compound	space group	measured	functional	result
Ca$_{4}$MgNi$_{3}$Si$_{8}$O$_{24}$	No. 5	-	r2SCAN+U shifted to the HSE06 gap	n(0) 1.70; high-frequency dielectric constant 2.89; refractive index at a wavelength of 589 nm 1.72; long-wavelength birefringence 0.033; optical birefringence at 589 nm 0.034; Abbe coefficient 68
Na5Li3Ti2S8	C2/c	-	r2SCAN shifted to the HSE06 gap	n(0) 2.12; high-frequency dielectric constant 4.48; refractive index at a wavelength of 589 nm 2.24; long-wavelength birefringence 0.052; optical birefringence at 589 nm 0.068; Abbe coefficient 12
calcium orthotellurate (Ca$_{3}$TeO$_{6}$)	No. 146	-	r2SCAN shifted to the HSE06 gap	n(0) 1.81; high-frequency dielectric constant 3.26; refractive index at a wavelength of 589 nm 1.83; long-wavelength birefringence 0.021; optical birefringence at 589 nm 0.022; Abbe coefficient 48
HoZn$_{3}$P$_{3}$	No. 194	-	r2SCAN shifted to the HSE06 gap	n(0) 3.30; high-frequency dielectric constant 10.9; refractive index at a wavelength of 589 nm 4.04; long-wavelength birefringence 0.036; optical birefringence at 589 nm 0.022; E$_{onset}$ (direct absorption, α = 1/μm) 2.11 eV
BaCu$_{2}$Si$_{2}$O$_{7}$	No. 62	-	r2SCAN shifted to the HSE06 gap	n(0) 1.76; high-frequency dielectric constant 3.10; refractive index at a wavelength of 589 nm 1.79; long-wavelength birefringence 0.107; optical birefringence at 589 nm 0.135; Abbe coefficient 31
C$_{22}$H$_{30}$CuN$_{4}$O$_{14}$S$_{2}$	No. 2	-	r2SCAN+rVV10 shifted to the HSE06 gap	n(0) 1.67; high-frequency dielectric constant 2.78; refractive index at a wavelength of 589 nm 1.69; long-wavelength birefringence 0.164; optical birefringence at 589 nm 0.174; Abbe coefficient 41
InNpSnCl$_{6}$	No. 163	-	r2SCAN+rVV10 shifted to the HSE06 gap	n(0) 1.88; high-frequency dielectric constant 3.54; refractive index at a wavelength of 589 nm 1.93; long-wavelength birefringence 0.073; optical birefringence at 589 nm 0.082; Abbe coefficient 24
KLi$_{3}$GeO$_{4}$	No. 2	-	r2SCAN shifted to the HSE06 gap	n(0) 1.65; high-frequency dielectric constant 2.72; refractive index at a wavelength of 589 nm 1.67; long-wavelength birefringence 0.007; optical birefringence at 589 nm 0.008; Abbe coefficient 54
aluminium phosphate (AlPO$_{4}$)	No. 5	AlPO4 (P3221): electronic permittivity 2.35 (along c, optical value quoted from Weber's handbook); AlPO4 (berlinite, P3121): refractive index 1.524 (mean of ordinary and extraordinary indices, wavelength not clearly stated)	r2SCAN shifted to the HSE06 gap	n(0) 1.43; high-frequency dielectric constant 2.03; refractive index at a wavelength of 589 nm 1.43; long-wavelength birefringence 0.001; optical birefringence at 589 nm 0.001; Abbe coefficient 88
LiTlF4	I41/a	-	r2SCAN shifted to the HSE06 gap	n(0) 1.62; high-frequency dielectric constant 2.63; refractive index at a wavelength of 589 nm 1.64; long-wavelength birefringence 0.029; optical birefringence at 589 nm 0.032; Abbe coefficient 39
YMnAlO$_{5}$	No. 55	-	r2SCAN+U shifted to the HSE06 gap	n(0) 2.11; high-frequency dielectric constant 4.46; refractive index at a wavelength of 589 nm 2.18; long-wavelength birefringence 0.108; optical birefringence at 589 nm 0.132; Abbe coefficient 21
β-cadmium uranate	-	-	r2SCAN shifted to the HSE06 gap	n(0) 2.11; high-frequency dielectric constant 4.47; refractive index at a wavelength of 589 nm 2.18; long-wavelength birefringence 0.264; optical birefringence at 589 nm 0.299; Abbe coefficient 24